Formula & Symmetry & System & Theory & Remark & Result & experiment \\
\hline
Er2O2S & P-3m1 & at 600 K & r2SCAN & - & a-axis lattice thermal conductivity 8.2 W/m·K; LTC along the b-axis 8.2 W/m·K; lattice part of the thermal conductivity along c 5.5 W/m·K & - \\
nickel palladium fluoride NiPdF$_6$ & #148 & at T = 300 K & r2SCAN+U & - & a-axis lattice thermal conductivity 11 W/m·K; LTC along the b-axis 11 W/m·K; lattice part of the thermal conductivity along c 16 W/m·K & - \\
AsS2 & P21 & at 300 K & r2SCAN+rVV10 & - & κ$_{ph}$ 1.7 W/m·K; isotopically pure lattice thermal conductivity 1.7 W/m·K; lattice thermal conductivity at a grain size of 100 nm 1.3 W/m·K; lattice thermal diffusivity α$_L$ 1.0 mm²/s; volumetric specific heat at constant volume 1.64 MJ/(m³ K); heat-capacity-weighted anharmonic phonon linewidth as a percentage of frequency 1.7 & - \\
alpha′-AlH$_3$ & - & at T = 300 K & r2SCAN & - & κ$_{ph}$ 43 W/m·K; isotopically pure lattice thermal conductivity 43 W/m·K; lattice thermal conductivity at a grain size of 100 nm 22 W/m·K; lattice thermal diffusivity α$_L$ 26 mm²/s; volumetric specific heat at constant volume 1.66 MJ/(m³ K); heat-capacity-weighted anharmonic phonon linewidth as a percentage of frequency 0.99 & - \\
gold scandium oxide AuScO$_2$ & #166 & at T = 300 K & r2SCAN & - & κ$_{ph}$ 17 W/m·K; isotopically pure lattice thermal conductivity 17 W/m·K; lattice thermal conductivity at a grain size of 100 nm 11 W/m·K; lattice thermal diffusivity α$_L$ 7.2 mm²/s; volumetric specific heat at constant volume 2.41 MJ/(m³ K); heat-capacity-weighted anharmonic phonon linewidth as a percentage of frequency 1.6 & - \\
VO2 & I4/m & at 300 K & r2SCAN+U & - & κ$_{ph}$ 12 W/m·K; isotopically pure lattice thermal conductivity 12 W/m·K; lattice thermal conductivity at a grain size of 100 nm 6.9 W/m·K; lattice thermal diffusivity α$_L$ 5.0 mm²/s; volumetric specific heat at constant volume 2.49 MJ/(m³ K); heat-capacity-weighted anharmonic phonon linewidth as a percentage of frequency 2.2 & VO2 (P21/c): thermal conductivity = 3.5 W/(m K) (polycrystal, 99% dense, 295 K, laser flash) \\
Al$_2$S$_2$Se & #12 & at T = 600 K & r2SCAN+rVV10 & - & LTC along the b-axis 3.9 W/m·K & - \\
AgIn3As2S2 & P-4m2 & at 300 K & r2SCAN+rVV10 & - & κ$_{ph}$ 1.7 W/m·K; isotopically pure lattice thermal conductivity 1.7 W/m·K; lattice thermal conductivity at a grain size of 100 nm 1.4 W/m·K; lattice thermal diffusivity α$_L$ 1.2 mm²/s; volumetric specific heat at constant volume 1.49 MJ/(m³ K); heat-capacity-weighted anharmonic phonon linewidth as a percentage of frequency 2.7 & - \\
CaCoFeF6 & P42nm & at 300 K & r2SCAN+U & - & a-axis lattice thermal conductivity 3.0 W/m·K; LTC along the b-axis 3.0 W/m·K; lattice part of the thermal conductivity along c 4.0 W/m·K & - \\
Ni$_2$O$_{15}$P$_5$ & #13 & at T = 300 K & r2SCAN+U & metallic, and in good metals electrons carry most of the heat; the lattice part leaves out scattering by electrons, so may be too high & κ$_{ph}$ 1.8 W/m·K; isotopically pure lattice thermal conductivity 1.8 W/m·K; lattice thermal conductivity at a grain size of 100 nm 1.6 W/m·K; lattice thermal diffusivity α$_L$ 0.80 mm²/s; volumetric specific heat at constant volume 2.21 MJ/(m³ K); heat-capacity-weighted anharmonic phonon linewidth as a percentage of frequency 2.9 & - \\
HNa$_2$O$_4$P & #14 & at T = 300 K & r2SCAN & - & κ$_{ph}$ 1.5 W/m·K; isotopically pure lattice thermal conductivity 1.5 W/m·K; lattice thermal conductivity at a grain size of 100 nm 1.4 W/m·K; lattice thermal diffusivity α$_L$ 0.63 mm²/s; volumetric specific heat at constant volume 2.36 MJ/(m³ K); heat-capacity-weighted anharmonic phonon linewidth as a percentage of frequency 5.2 & - \\
barium tantalum nitride Ba$_2$TaN$_3$ & #15 & at T = 600 K & r2SCAN & - & κ$_{ph}$ 1.1 W/m·K; isotopically pure lattice thermal conductivity 1.1 W/m·K; lattice thermal conductivity at a grain size of 100 nm 1.0 W/m·K; lattice thermal diffusivity α$_L$ 0.58 mm²/s; volumetric specific heat at constant volume 1.93 MJ/(m³ K); heat-capacity-weighted anharmonic phonon linewidth as a percentage of frequency 6.1 & - \\
FO$_2$Ru & #52 & at T = 600 K & r2SCAN & - & a-axis lattice thermal conductivity 7.0 W/m·K; LTC along the b-axis 3.2 W/m·K; lattice part of the thermal conductivity along c 3.7 W/m·K & - \\
AgGeP$_3$Si & #8 & at T = 600 K & r2SCAN & - & κ$_{ph}$ 4.8 W/m·K; isotopically pure lattice thermal conductivity 4.8 W/m·K; lattice thermal conductivity at a grain size of 100 nm 2.6 W/m·K; lattice thermal diffusivity α$_L$ 2.4 mm²/s; volumetric specific heat at constant volume 1.98 MJ/(m³ K); heat-capacity-weighted anharmonic phonon linewidth as a percentage of frequency 2.5 & - \\
O$_6$PtSbSr & #149 & at T = 600 K & r2SCAN & metallic, and in good metals electrons carry most of the heat; the lattice part leaves out scattering by electrons, so may be too high & κ$_{ph}$ 2.7 W/m·K; isotopically pure lattice thermal conductivity 2.7 W/m·K; lattice thermal conductivity at a grain size of 100 nm 2.2 W/m·K; lattice thermal diffusivity α$_L$ 1.0 mm²/s; volumetric specific heat at constant volume 2.67 MJ/(m³ K); heat-capacity-weighted anharmonic phonon linewidth as a percentage of frequency 3.2 & - \\
cesium palladium fluoride CsPd$_2$F$_5$ & #74 & at T = 300 K & r2SCAN & - & a-axis lattice thermal conductivity 0.84 W/m·K; LTC along the b-axis 1.7 W/m·K; lattice part of the thermal conductivity along c 1.2 W/m·K & - \\